Formula, Space group, System, Theory, Remark, Result, measured
Cu3BiS4, P-43m, -, MACE-MPA-0 (machine-learned potential), -, bulk modulus B0 59 GPa, -
Ga2GeO5, Pnnm, electrons, r²SCAN + SOC, -, Seebeck coefficient α for a doping density of 1e+18/cm³ at 600 K -436 μV/K; Seebeck coefficient α for a doping density of 1e+19/cm³ at 600 K -243 μV/K; Seebeck coefficient α for a doping density of 1e+20/cm³ at 600 K -87 μV/K, -
Ti8ON3, C2/m, -, r2SCAN, -, Bader partial charge averaged over Ti sites 0.88 e; Bader partial charge averaged over O sites -1.47 e; Bader partial charge averaged over N sites -1.87 e, -
Sr6PtBi2, P-62m, -, r²SCAN+rVV10, -, density of states at the Fermi level 0.34 per eV per atom, -
TiGeSi, Cmcm, -, r2SCAN, -, density 5.43 g/cm3; energy relative to competing phases 56 meV atom⁻¹; E_coh per atom 4.89 eV atom⁻¹; density of states at the Fermi level 0.23 per eV per atom, -
Sr2MgWO6, I4/m, "(001) surface, ending in Sr2O2 over MgWO4, from the bulk band edges", HSE06, -, E_vac − E_VBM 5.4 eV, -
ZrMnP, Pnma, -, r2SCAN, -, cell volume per atom 15 Å3/atom, -
Sr2MgRhZn6, R-3m, -, r2SCAN, -, imaginary part of the interband dielectric function at 0.5 eV 120; imaginary part of the interband dielectric function at 0.75 eV 66; imaginary part of the interband dielectric function at 1 eV 53; imaginary part of the interband dielectric function at 1.25 eV 30; imaginary part of the interband dielectric function at 1.5 eV 17; imaginary part of the interband dielectric function at 2 eV 9.0, -
Bi2MgSe4, Fd-3m, -, r²SCAN+rVV10, -, C11 67.8 GPa; C12 47.0 GPa; C44 19.8 GPa, -
BaGa2PbO6, R-3, -, MACE-MPA-0 (machine-learned potential), -, lowest zone-center optical phonon frequency (negative if imaginary) 61.92 1/cm, -
AgInS2, R-3m, -, PET-OMAD-S (machine-learned potential), -, cell volume per atom 19 Å3/atom, volume = 19.76 Å³/atom (diffraction)
topaz-type Al2GeO4F2, -, Ge-on-Al antisite defect, r²SCAN with HSE06 band edges, -, ZPL for capture of a valence-band hole (initial charge state -1) 5.09 eV; lattice relaxation energy for hole capture by the -1 charge state 1.70 eV; average phonon energy ⟨ħω⟩ for hole trapping at a defect of charge -1 61 meV; lower limit on the Huang–Rhys factor for hole capture by a center of charge -1 27.7; classical barrier ΔEb for non-radiative hole capture in the -1 charge state 1.69 eV; emission peak energy for radiative hole capture in charge state -1 3.39 eV, -
NiIr3, Imm2, -, r2SCAN, -, on-site magnetic moment m_Ni 1.02 μ_B, -
Ba2Sn3O8, C2/m, "Cl dopant on an O site, site 4i at 0.4 0 0.52, in the growth that favours it most", r²SCAN with HSE06 band edges, further charges may be stable, E_form at the VBM (q = -1) 6.03 eV, -
ScAs3O9, Cc, -, r2SCAN, -, splitting of the top two valence bands 0.00 eV, -
YCuSnS3, Pnma, -, r2SCAN, -, energy above the convex hull 58 meV atom⁻¹; E_coh per atom 4.53 eV atom⁻¹; density 4.92 g/cm3; heat of formation with spin-orbit effects included -1.173 eV atom⁻¹, -
CsSeCN, Pnma, C vacancy, HSE06, -, ε(+/0) − Ev 0.78 eV; Ec − ε(+/0) 4.15 eV; ε(0/-) − Ev 3.10 eV; Ec − ε(0/-) 1.83 eV; ε(-/2-) − Ev 3.95 eV; Ec − ε(-/2-) 0.98 eV, -
Al3P2As, C222, -, PET-OMAD-S (machine-learned potential), -, G_VRH 40.03 GPa; VRH-averaged elastic modulus E 102.5 GPa; isotropic Poisson ratio (VRH) 0.280; empirically predicted hardness HV 6.044 GPa; polycrystalline longitudinal sound velocity 6.794 km s⁻¹; transverse sound velocity vt of the polycrystalline aggregate 3.754 km s⁻¹, -
Sc6Mg2C, Fm-3m, -, r2SCAN, -, Curie temperature (Tc) 1.4 K; T_ord (mean field) 8.8 K; TCW 6.2 K, -
cubic SrF2(111)/cubic RuAl(111) stack, -, -, r²SCAN+rVV10, this method missed its lab check, "film material's bulk k-value (static, out-of-plane) 6.49; bulk ε∞ of the film material along the surface normal 2.18", -
bcc Li(100)/hexagonal Nb2AlC(0001) stack, -, -, r²SCAN+rVV10, -, work of separation per unit area 2.06 J m-2; shortest nearest-neighbour distance across the interface 2.86 Å; CPD -1.79 eV, -
Ge5C, P21, +4.5% uniaxial strain along [010], HISS, doubtful: it relaxed to a cell whose proportions differ from the given one's by over 8%, energy relative to the unstrained structure 10.43 meV atom⁻¹; uniaxial stress (tension positive) 4.530 GPa, -
Zn4TeSe3, R3m, "Zn migration by the vacancy mechanism, charge: 2, path: the easiest", r²SCAN+rVV10 on a learned potential's paths, -, migration barrier 1.25 eV, -
YCoB2, Pnma, -, r2SCAN, -, maximum integrated spin magnetization within an atomic sphere 0.72 μ_B, -
TlAuS2, Cmcm, -, PET-OMat-S (machine-learned potential), -, ΔHf -0.2 eV atom⁻¹, -
beta-Si3N4, P63/m, Hf–Hf complex (Hf_Si–Hf_Si), HSE06, some electrons of Hf_Si–Hf_Si(-3) may be the host's own; some electrons of Hf_Si(-2) may be the host's own, "E_bind (EF at the CBM, positive = bound) -0.76 eV", -
CoNi3Si6P2, R-3m, interstitial H, r2SCAN, -, net spin moment change of the simulation cell after inserting one hydrogen atom 0.00 μ_B, -
LaFeRuP2, I-4m2, -, r2SCAN, -, shear modulus 63.1 GPa; elastic modulus (E) 157 GPa; Poisson's ratio ν 0.25; density 7.00 g/cm3; K 90.1 GPa; universal elastic anisotropy index 1.4, -
RhCu, Pm-3m, -, PBEsol, -, density of states within about 0.2 eV of the Fermi energy 1.397 states/eV per atom; average electron speed at the Fermi level 3.138 10⁵ m/s; spin polarization near the Fermi level -17.88 %; G_VRH 50.14 GPa; VRH-averaged elastic modulus E 139.7 GPa; second-order elastic constant C11 223.6 GPa, -
MgTi3Rh4, R-3m, -, r2SCAN, -, Ti 3d projected DOS at the Fermi level (states/eV per Ti atom) 1.60; Rh 4d projected DOS at the Fermi level (states/eV per Rh atom) 0.84, -
Zr2Ge, P4/nmm, -, WC, -, density of states within about 0.4 eV of the Fermi energy 0.730 states/eV per atom, -
Y3IrZn3, C2/m, -, r2SCAN, -, ΔHf -0.5 eV atom⁻¹, -